La2OSe2 (P2_1/c, no. 14), at 600 K; r2SCAN; phonon thermal conductivity: 1.3 W/mK; κ_lat without phonon-isotope scattering: 1.3 W/mK; lattice thermal conductivity at a grain size of 100 nm: 1.1 W/mK; thermal diffusivity α (lattice only): 0.78 mm²/s; CV per unit volume: 1.64 MJ/(m³ K); heat-capacity-weighted relative anharmonic linewidth (% of phonon frequency): 4.7
Mg2GeO4 (magnesium orthogermanate) (Pnma, no. 62), at 300 K; r2SCAN; phonon thermal conductivity: 8.1 W/mK; κ_lat without phonon-isotope scattering: 8.3 W/mK; lattice thermal conductivity at a grain size of 100 nm: 5.4 W/mK; thermal diffusivity α (lattice only): 2.9 mm²/s; CV per unit volume: 2.76 MJ/(m³ K); heat-capacity-weighted relative anharmonic linewidth (% of phonon frequency): 1.5
chernovite (yttrium arsenate), at 300 K; r2SCAN; phonon thermal conductivity: 13 W/mK; κ_lat without phonon-isotope scattering: 13 W/mK; lattice thermal conductivity at a grain size of 100 nm: 8.9 W/mK; thermal diffusivity α (lattice only): 5.8 mm²/s; CV per unit volume: 2.32 MJ/(m³ K); heat-capacity-weighted relative anharmonic linewidth (% of phonon frequency): 1.2
RbBe2(BO3)F2 (RBBF) (R-3c, no. 167), at 300 K; r2SCAN; phonon thermal conductivity: 3.5 W/mK; κ_lat without phonon-isotope scattering: 3.6 W/mK; lattice thermal conductivity at a grain size of 100 nm: 3.3 W/mK; thermal diffusivity α (lattice only): 1.7 mm²/s; CV per unit volume: 2.07 MJ/(m³ K); heat-capacity-weighted relative anharmonic linewidth (% of phonon frequency): 3.9
α-silicon nitride, at 300 K; r2SCAN; phonon thermal conductivity along the a axis: 140 W/mK; LTC along the b-axis: 140 W/mK; lattice thermal conductivity κl in the c direction: 180 W/mK; vs experimental value: thermal conductivity = 59 W/(m K) (300 K)
Ba2InTiS5 (Cmc2_1, no. 36), at 300 K; r²SCAN+rVV10; phonon thermal conductivity along the a axis: 2.3 W/mK; LTC along the b-axis: 1.0 W/mK; lattice thermal conductivity κl in the c direction: 1.4 W/mK
BiCrTeO6 (P-31c, no. 163), at 300 K; r²SCAN+U; phonon thermal conductivity along the a axis: 7.1 W/mK; LTC along the b-axis: 7.1 W/mK; lattice thermal conductivity κl in the c direction: 5.1 W/mK
BaCaGe (P4/nmm), at 300 K; r2SCAN; phonon thermal conductivity along the a axis: 2.1 W/mK; LTC along the b-axis: 2.1 W/mK; lattice thermal conductivity κl in the c direction: 1.1 W/mK
Sr2PdSn2O8 (C2/m, no. 12), at 300 K; r2SCAN; phonon thermal conductivity: 10 W/mK; κ_lat without phonon-isotope scattering: 10 W/mK; lattice thermal conductivity at a grain size of 100 nm: 5.5 W/mK; thermal diffusivity α (lattice only): 4.7 mm²/s; CV per unit volume: 2.22 MJ/(m³ K); heat-capacity-weighted relative anharmonic linewidth (% of phonon frequency): 1.1
Zr2Pt2InSb (I-42d, no. 122), at 600 K; r2SCAN; phonon thermal conductivity along the a axis: 6.5 W/mK; LTC along the b-axis: 6.5 W/mK; lattice thermal conductivity κl in the c direction: 6.1 W/mK
AgBi5Se8 (F-43m, no. 216), at 300 K; r²SCAN+rVV10; phonon thermal conductivity: 0.50 W/mK; κ_lat without phonon-isotope scattering: 0.50 W/mK; lattice thermal conductivity at a grain size of 100 nm: 0.44 W/mK; thermal diffusivity α (lattice only): 0.39 mm²/s; CV per unit volume: 1.30 MJ/(m³ K); heat-capacity-weighted relative anharmonic linewidth (% of phonon frequency): 6.7
RbH3P2O6 (P-1, no. 2), at 300 K; r2SCAN; phonon thermal conductivity: 1.0 W/mK; κ_lat without phonon-isotope scattering: 1.0 W/mK; lattice thermal conductivity at a grain size of 100 nm: 0.99 W/mK; thermal diffusivity α (lattice only): 0.59 mm²/s; CV per unit volume: 1.72 MJ/(m³ K); heat-capacity-weighted relative anharmonic linewidth (% of phonon frequency): 6.7
ScCoAl5 (P4/mmm, no. 123), at 600 K; r2SCAN (remark: metallic, and in good metals electrons carry most of the heat; by r2SCAN, their part is 68 W/(m K) at 300 K; the lattice part leaves out scattering by electrons, so may be too high); phonon thermal conductivity: 6.1 W/mK; κ_lat without phonon-isotope scattering: 6.1 W/mK; lattice thermal conductivity at a grain size of 100 nm: 4.7 W/mK; thermal diffusivity α (lattice only): 2.4 mm²/s; CV per unit volume: 2.51 MJ/(m³ K); heat-capacity-weighted relative anharmonic linewidth (% of phonon frequency): 1.7
Sr2ZnSbP (Cmc2_1, no. 36), at 300 K; r²SCAN+rVV10; phonon thermal conductivity: 2.2 W/mK; κ_lat without phonon-isotope scattering: 2.2 W/mK; lattice thermal conductivity at a grain size of 100 nm: 1.6 W/mK; thermal diffusivity α (lattice only): 1.6 mm²/s; CV per unit volume: 1.38 MJ/(m³ K); heat-capacity-weighted relative anharmonic linewidth (% of phonon frequency): 1.6
Gd3CuGeS7 (P6_3, no. 173), at 300 K; r2SCAN; phonon thermal conductivity: 2.1 W/mK; κ_lat without phonon-isotope scattering: 2.1 W/mK; lattice thermal conductivity at a grain size of 100 nm: 1.4 W/mK; thermal diffusivity α (lattice only): 1.2 mm²/s; CV per unit volume: 1.81 MJ/(m³ K); heat-capacity-weighted relative anharmonic linewidth (% of phonon frequency): 1.7
MnNb2S6 (C2/m, no. 12), at 600 K; r²SCAN+rVV10; phonon thermal conductivity along the a axis: 1.5 W/mK; LTC along the b-axis: 14 W/mK; lattice thermal conductivity κl in the c direction: 6.2 W/mK